Calculated properties

AgMn$_{2}$GeTe$_{4}$ [I-42m]; r2SCAN+rVV10; vibrational entropy (50 K): 79.2 J/(mol K); vibrational entropy (100 K): 167.2 J/(mol K); vibrational entropy (200 K): 286.4 J/(mol K); vibrational entropy (298 K): 362.4 J/(mol K); vibrational entropy (600 K): 499.2 J/(mol K); vibrational entropy (1000 K): 600.8 J/(mol K)
double perovskite Sr$_{2}$CoTeO$_{6}$; r2SCAN+U; vibrational entropy (50 K): 16 J/(mol K); vibrational entropy (100 K): 60 J/(mol K); vibrational entropy (200 K): 150 J/(mol K); vibrational entropy (298 K): 224 J/(mol K); vibrational entropy (600 K): 377 J/(mol K); vibrational entropy (1000 K): 499 J/(mol K)
Tl$_{6}$SeI$_{4}$ [P4/mnc]; r2SCAN+rVV10; vibrational entropy (50 K): 210 J/(mol K); vibrational entropy (100 K): 377 J/(mol K); vibrational entropy (200 K): 561 J/(mol K); vibrational entropy (298 K): 669 J/(mol K); vibrational entropy (600 K): 860 J/(mol K); vibrational entropy (1000 K): 1000 J/(mol K); vs experiment: standard entropy 671 J/(mol K) (298 K, EMF)
hexagonal Ho(OH)$_{3}$; r²SCAN; vibrational entropy (50 K): 7.0 J/(mol K); vibrational entropy (100 K): 24.5 J/(mol K); vibrational entropy (200 K): 66.5 J/(mol K); vibrational entropy (298 K): 105.0 J/(mol K); vibrational entropy (600 K): 191.8 J/(mol K); vibrational entropy (1000 K): 264.6 J/(mol K); vs experiment: standard entropy 130 J/(mol K) (298.15 K, low-temperature calorimetry)